Computed values

crystal & symmetry & system & method & remark & ΔE$_{f}$ [eV per atom] & experimental value \\
\hline
Bi10Te3 & R-3m & - & HSE06+D3 & - & -0.10 & - \\
triclinic C$_{13}$H$_{11}$AgClN$_{3}$ & P$\bar{1}$ & - & r2SCAN+rVV10 & - & 0.00 & - \\
tetragonal Ag4 Eu1 Sn4 Sr1 & P4mm & - & PBEsol & - & -0.39 & - \\
MgPd5Sn & P4/mmm & - & PET-OMat-S (machine-learned potential) & - & -0.48 & - \\
monoclinic Ag2 Cs1 Hf1 Rb1 Te4 & P2 & - & r2SCAN+rVV10 & - & -0.88 & - \\
triclinic Bi1 Br5 Cs2 I1 In1 & P1 & - & r²SCAN & doubtful & -1.42 & - \\
hexagonal Bi1 K2 Na1 & P6$_{3}$/mmc & - & optB88-vdW & doubtful: it includes the strain energy of another functional's geometry & -0.48 & - \\
orthorhombic Ag1 Al11 O17 & Ama2 & - & r²SCAN & - & -3.11 & - \\
V2ZnAl & P4/mmm & - & r²SCAN & - & -0.25 & - \\
orthorhombic Ge2 P3 Rb1 Si1 & Pmc2$_{1}$ & - & r2SCAN+rVV10 & - & -0.26 & - \\
tetragonal Cs3 F5 Mg1 & I4/mcm & - & r²SCAN & - & -3.19 & - \\
orthorhombic Cd3 Hg2 Se5 & Imm2 & - & PBEsol & - & -0.41 & - \\
cubic Fe4 Np1 P12 & Im$\bar{3}$ & - & r²SCAN & - & -0.57 & - \\
NdTe2 & P4/nmm & - & r2SCANh & - & -1.53 & - \\
tetragonal tetrairon nitride (Fe$_{4}$N) & I4/mmm & - & r²SCAN & - & -0.06 & Fe4N (Pm-3m): formation enthalpy = -10.9 kJ/mol (at 298 K) \\
rhombohedral Ag3 Cl8 Ru1 & R$\bar{3}$m & - & r2SCAN+rVV10 & - & -0.71 & - \\
rhombohedral Ba2 Bi1 Ir1 O6 & R$\bar{3}$ & - & r²SCAN & - & -1.90 & - \\
Ti3Os2Cd2 & I4/mmm & - & r²SCAN & - & -0.42 & - \\
monoclinic Fe1 Hf1 Ni1 O5 & Pc & - & r2SCAN+U & - & -2.25 & - \\
trigonal Se1 Te3 W1 Zr1 & P3m1 & - & r2SCAN+rVV10 & - & -0.60 & - \\
orthorhombic Al3 Co5 Fe1 Si3 & Imm2 & - & LDA & doubtful: it includes the strain energy of another functional's geometry & -0.59 & - \\
AgLiHgSiTe4 & I-4 & - & r²SCAN & - & -0.34 & - \\
tetragonal Cr2 Ge1 O5 & P4$_{1}$ & - & r2SCAN+U & - & -2.16 & - \\
YSiGe & P2/c & 2 + 2 superlattice & r²SCAN & - & -0.56 & - \\
tetragonal Mg2 N2 Zn1 & I4/mmm & - & r²SCAN & - & -0.67 & - \\
monoclinic Ag1 Cl5 Pb1 Zn1 & C2/c & - & r2SCAN+rVV10 & - & -1.18 & - \\
rhombohedral Sb2 Se2 Sn1 Te2 & R3m & - & LDA & doubtful: it includes the strain energy of another functional's geometry & -0.16 & - \\
cubic Al1 Ca1 Cu1 Y1 & F$\bar{4}$3m & - & HSE06 & - & -0.22 & - \\
orthorhombic Co2 Ge5 Mn3 & Cmmm & - & r²SCAN & - & -0.08 & - \\
Ag5Au3Si2 & Cmcm & no spin & r²SCAN & - & -0.03 & - \\
tetragonal Cu1 Ni1 Te2 & P$\bar{4}$m2 & - & r2SCAN+rVV10 & - & -0.09 & - \\
tetragonal dizirconium carbide (Zr$_{2}$C) & P4$_{2}$/mnm & - & r²SCAN & - & -0.67 & - \\